Simulation summary

1. rutile IrO2: MS2 (remark: doubtful: it includes the strain energy of another functional's geometry) formation energy per atom -0.8 eV/atom [experiment: formation enthalpy = -249.4 kJ/mol]
2. trigonal Mg5PbBi2 in No. 164: DFT-r2SCAN calculated density 5.51 g/cm³, energy relative to the most stable decomposition products 36 meV/atom, atomisation energy per atom 2.22 eV/atom, DOS at the Fermi level 0.03 per eV per atom
3. hexagonal BaScCu4 in No. 191: DFT-PBE average volume per atom 20 Å3/atom
4. tetragonal LiF in No. 123: DFT-r2SCAN average volume per atom 13 Å3/atom [experiment: LiF (Fm-3m): volume = 8.17 Å³/atom (diffraction)]
5. C15 HfZn2 in Fd-3m, +1.6% biaxial strain in the (001) plane, other dimensions held: DFT-PBEsol ρab (phonon-limited, 300 K) 71.27 μΩ-cm, 300 K lattice-scattering resistivity along c 79.08 μΩ-cm, λ 0.806, mean free path le of conduction electrons at 300 K 1.764 nm
6. rhombohedral Mn2GeRuO6 in No. 146: PBE+U average volume per atom 11 Å3/atom
7. HfSnTiN3 in I4mm: PET-OMat-S (machine-learned potential) G_VRH 91.76 GPa, Young's modulus E in the Hill approximation 228.5 GPa, second-order elastic constant C11 376.4 GPa, second-order elastic constant C12 124.7 GPa, second-order elastic constant C13 83.43 GPa, second-order elastic constant C33 154.6 GPa
8. tetragonal LaYBe4C4 in No. 123: DFT-r2SCAN calculated density 5.12 g/cm³, atomisation energy per atom 5.58 eV/atom, DOS at the Fermi level 0.259 per eV per atom
9. GaBPSb in P3m1: DFT-PBE formation energy per atom 0.0 eV/atom
10. rhombohedral SrSbSe3 in No. 148, two-dimensional (2D) nanosheet, layer number N = 1: PBE+D3(BJ) energy of cleavage 0.3 J/m2
11. AlN: PBE+D3 average volume per atom 10 Å3/atom [experiment: volume = 10.43 Å³/atom (diffraction)]
12. orthorhombic ZrGeTe4 in No. 36: r2SCAN+rVV10 calculated density 6.23 g/cm³, energy relative to the most stable decomposition products -25 meV/atom, atomisation energy per atom 3.94 eV/atom